Simulation summary

CaPbSb2O8 (P-1) was studied in HSE, where its calculated minimum direct energy gap equals 2.09 eV.

Within HSE12, Cr2OTeI2 (Pmmn) (at 1 GPa) is found to have a net magnetic moment μ of 1.0 μ_B/atom.

Within r²SCAN, V3Fe2Pt3 (Immm) (remark: metallic, and in good metals electrons carry most of the heat) is found to have a Pugh ratio (K/G) of 2.32, a speed of sound (longitudinal) of 4.83 km/s, a transverse sound velocity of 2.53 km/s, a Debye velocity of 2.83 km/s, a T_Debye of 350 K and a minimum lattice thermal conductivity κ_min of 0.95 W m⁻¹ K⁻¹.

SrAgPd2Ga (I-4m2) was studied in r²SCAN (remark: doubtful), where its c-axis Drude plasma frequency equals 2.348 eV and its out-of-plane (c-axis) ρλ product equals 45.73 10⁻¹⁶ Ω m².

Electrons in the conduction band of LiBeAs (P4/nmm) was studied in HSE06 + SOC, where its Seebeck coefficient S at T = 900 K and doping concentration 1e+18 cm⁻³ equals -591 uV/K, its Seebeck coefficient S at T = 900 K and doping concentration 1e+19 cm⁻³ equals -396 uV/K, its Seebeck coefficient S at T = 900 K and doping concentration 1e+20 cm⁻³ equals -229 uV/K and its Seebeck coefficient S at T = 900 K and doping concentration 1e+21 cm⁻³ equals -144 uV/K.

Within r2SCAN+rVV10, SeO2 (Cccm) is found to have a calculated band gap Eg of 4.2 eV.

Within r2SCAN + SOC, β-cesium chloride is found to have a SOC-corrected r2SCAN band gap of 5.51 eV. Experimentally, CsCl (Pm-3m) has a band gap of 8.3 eV.

Within r²SCAN, TiVCAs (P63mc) is found to have a formation energy of -0.8 eV atom⁻¹.

ScAlO3 perovskite (Pnma) was studied in r²SCAN, where its unit-cell edge length a equals 5.220 Å, its unit-cell parameter b equals 7.206 Å and its lattice constant c equals 4.926 Å. In the lab, ScAlO3 (Pnma) shows a = 5.232, b = 7.204, c = 4.937 Å (diffraction, on the paper's own axes).

Within r²SCAN, Hg2Ta2O7 pyrochlore is found to have a Pugh ratio (K/G) of 2.15, a speed of sound (longitudinal) of 5.33 km/s, a transverse sound velocity of 2.86 km/s, a Debye velocity of 3.19 km/s, a T_Debye of 403 K and a minimum lattice thermal conductivity κ_min of 1.1 W m⁻¹ K⁻¹.

Within r²SCAN, Sr2Cu2NpS5 (C2/m) is found to have a volume per atom of 22 Å^3/atom.

The (01-12) surface of CuInAl4S8 (R3m) was studied in r²SCAN (remark: may be polar), where its surface energy σ equals 0.4 J/m².